Calculated properties

crystal, space group, case, functional, remark, theoretical Eg [eV], experiment
cyclododecasulfur (S), -, "under biaxial strain of +3% in the (001) plane, other dimensions fixed", HSE06+D3(BJ), -, 3.3, "unstrained S (native sulfur, Fddd): band gap = 2.6 eV (approximate)"
lead tin sulfide PbSn₄S₅, "R3̄m, rhombohedral", +2.4% [0001] uniaxial strain, HSE06, -, 0.0, -
SrMgPdSn₂ intermetallic, "P4/nmm, tetragonal", -, r²SCAN, -, 0.0, -
ZnCd₃SSe₂Te, "Cm, monoclinic", -, HSE03, -, 1.2, -
Lu3FeSb, P4/mmm, on the lattice of La3FeSb, HSE06, -, 0.0, -
Li3InV2O8, C2/m, -, GW (G0W0@r2SCAN), -, 5.6, -
cesium sodium indium iodide CsNaInI₃, "P2₁/m, monoclinic", -, r2SCAN+rVV10, -, 2.6, -
MgZnSe2, R-3m, "+2% biaxial strain in the (0001) plane, other dimensions held", r²SCAN, -, 0.8, -
WNiCu₂ intermetallic, "Pm, monoclinic", -, r²SCAN, -, 0.0, -
Zn3S2Se, P63mc, -, vdW-DF-cx, -, 1.5, -
lanthanum uranium oxide La₆UO₁₂, "R3̄, rhombohedral", (0001) plane strained biaxially by +1.5%, HSE06, -, 3.7, -
W2AlC, P63/mmc, -, WC, -, 0.0, -
cadmium tin chloride CdSnCl₄, "P2/m, monoclinic", -, r2SCAN+rVV10, -, 3.1, -
InBSb2, P-4m2, "+1.6% uniaxial strain along [001], other dimensions held", LDA, -, 0.0, -
sodium indium plutonium bromide Na₂InPuBr₈, "P2/m, monoclinic", -, HSE06, -, 2.9, -
neodymium palladium antimonide NdPdSb, "P6₃/mmc, hexagonal", -, HSE06, 4f levels left out, 0.0, -
rock-salt KBr, "Fm3̄m, cubic", -3% [111] uniaxial strain, evGW0@r2SCAN, -, 7.7, unstrained KBr (Fm-3m): band gap = 7.4 eV
rock-salt SrPo, -, -, HSE06+D3, -, 2.1, -
C₁₀H₁₄N₄S₂, "P2₁/c, monoclinic", -, HSE06, -, 4.3, -
ZnSnSb2, I-42d, -, HSEsol, -, 0.6, band gap = 0.4 eV (chalcopyrite)
Ce₂(CN₂)N₂, "P3̄m1, trigonal", -, HSE06, -, 2.2, -
NiTe2, P63/mmc, -, HSE06, -, 0.0, "NiTe2 (P-3m1): band gap = 0 eV (a metal, no gap)"
Rb₂TcI₄Cl₂, "C2/m, monoclinic", -, HSE06, -, 1.9, -
LiCaBi intermetallic, "P6₃/mmc, hexagonal", -, HSE06, -, 0.5, -